Calculated properties

| Compound | Symmetry | measured | Method | Result |
|---|---|---|---|---|
| Ca3SeO6 | No. 148 | - | r²SCAN shifted to the HSE06 gap | n_∞ 1.80; high-frequency dielectric constant ε_∞ 3.24; 589 nm refractive index 1.83; birefringence Δn at long wavelengths 0.016; birefringence value (Δn) at λ = 589 nm 0.017; Abbe number (ν_d) 44 |
| CaBeNbN3 | No. 11 | - | r²SCAN shifted to the HSE06 gap | n_∞ 2.78; high-frequency dielectric constant ε_∞ 7.70; 589 nm refractive index 3.23; birefringence Δn at long wavelengths 0.518; birefringence value (Δn) at λ = 589 nm 1.014; direct absorption onset at α = 1 μm⁻¹ 2.01 eV |
| RbTlNiCl6 | No. 149 | - | r²SCAN+U+rVV10 shifted to the HSE06 gap | n_∞ 1.79; high-frequency dielectric constant ε_∞ 3.21; 589 nm refractive index 1.84; birefringence Δn at long wavelengths 0.048; birefringence value (Δn) at λ = 589 nm 0.060; Abbe number (ν_d) 21 |
| TaVO5 | No. 85 | - | r²SCAN shifted to the HSE06 gap | n_∞ 2.21; high-frequency dielectric constant ε_∞ 4.87; 589 nm refractive index 2.30; birefringence Δn at long wavelengths 0.062; birefringence value (Δn) at λ = 589 nm 0.080; Abbe number (ν_d) 18 |
| Na4LiVCl8 | No. 65 | - | r²SCAN+U shifted to the HSE06 gap | n_∞ 1.63; high-frequency dielectric constant ε_∞ 2.66; 589 nm refractive index 1.66; birefringence Δn at long wavelengths 0.054; birefringence value (Δn) at λ = 589 nm 0.067; Abbe number (ν_d) 31 |
| Nb2Ir2SnGe | No. 6 | - | r²SCAN shifted to the HSE06 gap | n_∞ 4.18; high-frequency dielectric constant ε_∞ 17.4; 589 nm refractive index 5.53; birefringence Δn at long wavelengths 0.008; birefringence value (Δn) at λ = 589 nm 0.036; direct absorption onset at α = 1 μm⁻¹ 1.81 eV |
| Rb2BeO2 | No. 14 | - | r²SCAN shifted to the HSE06 gap | n_∞ 1.64; high-frequency dielectric constant ε_∞ 2.70; 589 nm refractive index 1.66; birefringence Δn at long wavelengths 0.019; birefringence value (Δn) at λ = 589 nm 0.023; Abbe number (ν_d) 43 |
| SrMg2Ga2N4 | Cm | - | r²SCAN shifted to the HSE06 gap | n_∞ 2.25; high-frequency dielectric constant ε_∞ 5.07; 589 nm refractive index 2.35; birefringence Δn at long wavelengths 0.032; birefringence value (Δn) at λ = 589 nm 0.038; Abbe number (ν_d) 15 |
| CsMnHP3O10 | No. 5 | - | r²SCAN+U shifted to the HSE06 gap | n_∞ 1.60; high-frequency dielectric constant ε_∞ 2.57; 589 nm refractive index 1.63; birefringence Δn at long wavelengths 0.097; birefringence value (Δn) at λ = 589 nm 0.120; Abbe number (ν_d) 26 |
| K2Ag2PbF6 | No. 12 | - | r²SCAN shifted to the HSE06 gap | n_∞ 1.65; high-frequency dielectric constant ε_∞ 2.71; 589 nm refractive index 1.68; birefringence Δn at long wavelengths 0.034; birefringence value (Δn) at λ = 589 nm 0.033; Abbe number (ν_d) 28 |
| TiVO4 | No. 1 | - | r²SCAN+U shifted to the HSE06 gap | n_∞ 2.35; high-frequency dielectric constant ε_∞ 5.51; 589 nm refractive index 2.53; birefringence Δn at long wavelengths 0.203; birefringence value (Δn) at λ = 589 nm 0.334; direct absorption onset at α = 1 μm⁻¹ 2.28 eV |
| natrochalcite-type NaNi2Mo2O10H3 | - | - | r²SCAN+U shifted to the HSE06 gap | n_∞ 1.96; high-frequency dielectric constant ε_∞ 3.86; 589 nm refractive index 2.01; birefringence Δn at long wavelengths 0.097; birefringence value (Δn) at λ = 589 nm 0.105; Abbe number (ν_d) 28 |
| C11H9N3O4 | P21/m | - | r²SCAN+rVV10 shifted to the HSE06 gap | n_∞ 1.76; high-frequency dielectric constant ε_∞ 3.08; 589 nm refractive index 1.80; birefringence Δn at long wavelengths 0.268; birefringence value (Δn) at λ = 589 nm 0.296; Abbe number (ν_d) 26 |
| AcFeHfO5 | No. 15 | - | r²SCAN+U shifted to the HSE06 gap | n_∞ 1.98; high-frequency dielectric constant ε_∞ 3.91; 589 nm refractive index 2.02; birefringence Δn at long wavelengths 0.075; birefringence value (Δn) at λ = 589 nm 0.084; Abbe number (ν_d) 32 |
| SrPbAc2O6 | No. 146 | - | r²SCAN shifted to the HSE06 gap | n_∞ 2.02; high-frequency dielectric constant ε_∞ 4.08; 589 nm refractive index 2.08; birefringence Δn at long wavelengths 0.039; birefringence value (Δn) at λ = 589 nm 0.044; Abbe number (ν_d) 23 |
| La2NiMnO6 | C2/m | - | r²SCAN+U shifted to the HSE06 gap | n_∞ 2.38; high-frequency dielectric constant ε_∞ 5.68; 589 nm refractive index 2.53; birefringence Δn at long wavelengths 0.049; birefringence value (Δn) at λ = 589 nm 0.058; Abbe number (ν_d) 11 |
| RbFeAs2O7 | No. 2 | - | r²SCAN+U shifted to the HSE06 gap | n_∞ 1.77; high-frequency dielectric constant ε_∞ 3.12; 589 nm refractive index 1.80; birefringence Δn at long wavelengths 0.036; birefringence value (Δn) at λ = 589 nm 0.040; Abbe number (ν_d) 28 |
| GGG (Gd3Ga5O12) | - | refractive index = 1.97 (at 589 nm, gemmological index) | r²SCAN shifted to the HSE06 gap | n_∞ 1.93; high-frequency dielectric constant ε_∞ 3.71; 589 nm refractive index 1.96; Abbe number (ν_d) 46; direct absorption onset at α = 1 μm⁻¹ 5.20 eV; calculated onset–gap separation (E_onset − E_gap) 0.03 eV |
| CeY2UO8 | No. 47 | - | r²SCAN shifted to the HSE06 gap | n_∞ 2.32; high-frequency dielectric constant ε_∞ 5.36; 589 nm refractive index 2.43; birefringence Δn at long wavelengths 0.079; birefringence value (Δn) at λ = 589 nm 0.110; Abbe number (ν_d) 14 |
| (C6H8N4)Cl2 | No. 12 | - | r²SCAN+rVV10 shifted to the HSE06 gap | n_∞ 1.79; high-frequency dielectric constant ε_∞ 3.21; 589 nm refractive index 1.86; birefringence Δn at long wavelengths 0.498; birefringence value (Δn) at λ = 589 nm 0.620; Abbe number (ν_d) 13 |
| NiCrO3 | P-1 | - | r²SCAN+U shifted to the HSE06 gap | n_∞ 2.62; high-frequency dielectric constant ε_∞ 6.84; 589 nm refractive index 3.63; birefringence Δn at long wavelengths 0.493; birefringence value (Δn) at λ = 589 nm 1.994; direct absorption onset at α = 1 μm⁻¹ 2.08 eV |
| C21H15NS | P-1 | - | r²SCAN+rVV10 shifted to the HSE06 gap | n_∞ 1.96; high-frequency dielectric constant ε_∞ 3.83; 589 nm refractive index 2.09; birefringence Δn at long wavelengths 0.477; birefringence value (Δn) at λ = 589 nm 0.662; Abbe number (ν_d) 7.0 |
| Na4PbGe2Te6 | No. 5 | - | r²SCAN+rVV10 shifted to the HSE06 gap | n_∞ 2.82; high-frequency dielectric constant ε_∞ 7.93; 589 nm refractive index 3.46; birefringence Δn at long wavelengths 0.207; birefringence value (Δn) at λ = 589 nm 0.360; direct absorption onset at α = 1 μm⁻¹ 1.86 eV |
| Ba2PdTiO6 | No. 225 | - | r²SCAN shifted to the HSE06 gap | n_∞ 2.64; high-frequency dielectric constant ε_∞ 6.99; 589 nm refractive index 3.13; direct absorption onset at α = 1 μm⁻¹ 2.13 eV; calculated onset–gap separation (E_onset − E_gap) 0.04 eV; direct absorption onset at α = 10 μm⁻¹ 2.48 eV |
| Cs2NaAs | P63/mmc | - | r²SCAN+rVV10 shifted to the HSE06 gap | n_∞ 2.64; high-frequency dielectric constant ε_∞ 6.99; 589 nm refractive index 3.39; birefringence Δn at long wavelengths 0.078; birefringence value (Δn) at λ = 589 nm 0.028; direct absorption onset at α = 1 μm⁻¹ 1.28 eV |
| KNa2H3 | P-3m1 | - | r²SCAN shifted to the HSE06 gap | n_∞ 1.64; high-frequency dielectric constant ε_∞ 2.68; 589 nm refractive index 1.69; birefringence Δn at long wavelengths 0.003; birefringence value (Δn) at λ = 589 nm 0.005; Abbe number (ν_d) 19 |
| NiFe3Sn2(PO4)6 | No. 146 | - | r²SCAN+U shifted to the HSE06 gap | n_∞ 1.86; high-frequency dielectric constant ε_∞ 3.46; 589 nm refractive index 1.84; birefringence Δn at long wavelengths 0.207; birefringence value (Δn) at λ = 589 nm 0.024; direct absorption onset at α = 1 μm⁻¹ 1.12 eV |
| C5H4N2O2 | No. 62 | - | r²SCAN+rVV10 shifted to the HSE06 gap | n_∞ 1.74; high-frequency dielectric constant ε_∞ 3.04; 589 nm refractive index 1.78; birefringence Δn at long wavelengths 0.420; birefringence value (Δn) at λ = 589 nm 0.461; Abbe number (ν_d) 26 |
| InAt | No. 63 | - | r²SCAN shifted to the HSE06 gap with spin–orbit coupling | n_∞ 3.63; high-frequency dielectric constant ε_∞ 13.2; 589 nm refractive index 4.50; birefringence Δn at long wavelengths 0.255; birefringence value (Δn) at λ = 589 nm 0.341; direct absorption onset at α = 1 μm⁻¹ 0.80 eV |
| Hg(OH)F | P212121 | - | r²SCAN shifted to the HSE06 gap | n_∞ 1.82; high-frequency dielectric constant ε_∞ 3.30; 589 nm refractive index 1.86; birefringence Δn at long wavelengths 0.122; birefringence value (Δn) at λ = 589 nm 0.127; Abbe number (ν_d) 25 |
| LiBaErS3 | Cmcm | - | r²SCAN shifted to the HSE06 gap | n_∞ 2.25; high-frequency dielectric constant ε_∞ 5.06; 589 nm refractive index 2.35; birefringence Δn at long wavelengths 0.052; birefringence value (Δn) at λ = 589 nm 0.066; Abbe number (ν_d) 16 |
| Li2W2O7 | P-1 | - | r²SCAN shifted to the HSE06 gap | n_∞ 1.98; high-frequency dielectric constant ε_∞ 3.93; 589 nm refractive index 2.03; birefringence Δn at long wavelengths 0.107; birefringence value (Δn) at λ = 589 nm 0.115; Abbe number (ν_d) 30 |